Simulation summary

Crystal; Space group; System; Theory; Remark; Result; experiment
YZr2N3; P-3m1; temperature: 300; self-consistent phonons (a learned potential corrected by r2SCAN, on DFT's structure as the potential relaxed it when warm); -; "lowest static phonon frequency in the supercell at room temperature (SCPH, r2SCAN-corrected potential) 89 cm^-1; static-limit frequency of the lowest-lying mode that doubles the unit cell, from SCPH at room temperature with a machine-learned potential corrected to the r2SCAN level 89 cm^-1; static SCPH frequency of the lowest zone-center optical mode at room temperature using an r2SCAN-corrected MLIP 138 cm^-1; SCPH anharmonicity parameter σ at room temperature with quantum nuclear motion, using an interatomic potential corrected to the r2SCAN level 0.16; volume at room temperature from SCPH with an r2SCAN-corrected machine-learned potential 12.89 A^3/atom; F_vib(300 K, SCPH, r2SCAN-corrected MLIP) 34.7 meV per atom"; -
MgCu2SiSe4; I-42m; -; r2SCAN; -; calculated energy band gap 1.25 eV; -
α′-Ag3In; Pm-3m; -; PET-OMat-S (machine-learned potential); -; volume per atom 19.0 A^3/atom; volume 17.79 Å³/atom (diffraction)
Na2AuSb; Cmcm; Te atom occupying a Sb lattice site (Te_Sb); DD-RSH-CAM; further charges may be stable; "ε(+/0) − Ev 0.80 eV; Ec − ε(+/0) 0.00 eV"; -
Ca3Pd3Au; Cmcm; -; r2SCAN; -; "Ca-3d N(EF) per eV per Ca atom 0.26; Pd-4d N(EF) per eV per Pd atom 0.14; Au-5d N(EF) per eV per Au atom 0.079"; -
Al5C3N; P63/mmc; interstitial P; the study of a defect (r2SCAN, against HSE06's band edges); -; "defect formation energy at mid-gap under the most favorable growth conditions 4.03 eV; energy to form the interstitial from its elemental reservoir at a mid-gap Fermi level 2.93 eV"; -
hexagonal La2O3; P-3m1; interstitial H next to interstitial H; HSE06; -; "metastable ε(-/2-) − Ev 1.83 eV; metastable Ec − ε(-/2-) 3.48 eV"; -
CdBe3S4; P21; P atom occupying a S lattice site (P_S); the study of a defect (r2SCAN+rVV10, along one configuration coordinate); -; "acceptor emission bandwidth at RT 0.37 eV; defect Huang-Rhys factor S 8.2"; -
Be3CoS4; I-42m; -; r2SCAN; -; "site magnetic moment (max.) 2.31 μB; saturation magnetic polarisation Js 0.00 T; ferromagnetic stabilization energy relative to the lowest competing magnetic order -16 meV per magnetic atom"; -
Sc2IrSi2; C2/m; -; r2SCAN; -; "bare plasma frequency ωpl 2.64 eV; Fermi velocity vF (rms) 2.97 ×10⁵ m/s; λ × ρ0 22.3 ×10⁻¹⁶ Ω m²; smallest intraband plasma frequency 2.16 eV; largest intraband plasma frequency 2.89 eV; ρλ product along the best axis 18.8 ×10⁻¹⁶ Ω m²"; -
La6RhO12; R-3; -; r2SCAN; -; "n-type DOS effective mass 7.1 m₀; effective DOS Nc (T = 300 K) 4.8e+20 cm⁻³; energy difference from the first conduction band to the next with the same spin 0.00 eV; energy distance to the bottom of the conduction band of opposite spin 2.25 eV; hole effective mass mh* 5.3 m₀; hole DOS effective mass 8.1 m₀"; -
rhombohedral trinickel carbide; -; under biaxial strain of +1% in the (10-10) plane; PET-OMAD-S (machine-learned potential); -; "strain energy 1.528 meV per atom; mean in-plane normal stress in the tension-positive convention 2.617 GPa"; -